Simulation summary

optB88-vdW run on NaTl-type LiZn (Fd-3m), +5.4% [001]/[110] shear strain finished: density of states N(E) averaged over approximately E_F ± 0.2 eV = 0.309 states/eV per atom, ⟨v_F⟩ = 9.960 10⁵ m/s, direction-averaged ω_p = 7.875 eV, direction-averaged ρλ = 8.468 10⁻¹⁶ Ω m², strain energy per atom = 7.698 meV atom⁻¹, τ_shear = 3.162 GPa
r2SCAN run on KCl finished: mean atomic volume = 30.9 Å³/atom; vs observed: volume 31.15 Å³/atom (diffraction)
rSCAN run on TiTa (Cmmm), biaxially strained by +3% in the (001) plane finished: calculated energy gap = 0.00 eV
PBEsol run on AlB2-type ZrB2, ε_[11-20] = +0.8%, uniaxial finished: length of lattice vector c = 3.500 Å, mass density = 6.165 g/cc, mean nearest-neighbour distance = 2.055 Å, shortest bond length from B to its first coordination sphere = 1.819 Å, distance from B to its farthest first-shell neighbor = 1.833 Å, average lateral strain = -0.120 %; vs observed: unstrained ZrB2 (P6/mmm): a = 3.17, c = 3.53 Å, density 6.17 g/cm³ (298 K)
PBE run on Pb3HfF10 (Pmmm) (remark: doubtful) finished: direction-averaged hole mass m_h (harmonic mean) = 1.905 m_0
LDA run on 3R-GaSe, two-dimensional (2D) nanosheet, 4 monolayers (remark: doubtful) finished: E_vac − E_CBM = 4.55 eV; vs observed: GaSe (phase not stated): surface electron affinity 3.35 eV
AM05 run on CaZn2O3 (I4/mmm) finished: calculated energy gap = 1.28 eV
DD-r2SCANH with spin-orbit coupling run on KCu2TaSe4 (Ama2) finished: difference between the lowest direct and fundamental band gaps (E_dir − E_g) in DD-r2SCANH = 0.03 eV
r2SCAN+D3(BJ) run on W2Mo3S3Se7 (Cm), two-dimensional (2D) nanosheet, layer number N = 1 finished: cleaving energy = 0.44 J/m^2
HSE06 run on ordered Na0.2Li0.8F (C2/m) finished: calculated minimum direct band gap = 10.26 eV, mass density = 2.67 g/cc, energy above the convex hull of competing phases = 33 meV atom⁻¹
r2SCAN+U run on Ce3AcTe2F8 (P-6m2) (remark: the magnetic order is undecided) finished: site magnetic moment (max.) = 0.96 μ_B, saturation magnetization = 0.14 T
HSEsol run on Sc4SeTe5 (Cm), sheet, 1 layer finished: calculated energy gap = 0.98 eV
PBEsol run on Li2Mg2Ga5Al (P4/mmm) finished: calculated energy gap = 0.00 eV
r2SCAN+D4 run on Sc2O2ICl (P4mm) (remark: or more) finished: hole effective mass in the heaviest direction = 50 m_0
r2SCAN+D4 run on ThTeCl2 (P21/m) finished: mass density = 6.37 g/cc, energy above the convex hull of competing phases = 27 meV atom⁻¹
r2SCAN+rVV10 run on Na2MgSiS4 (Pc) finished: mean atomic volume = 21.5 Å³/atom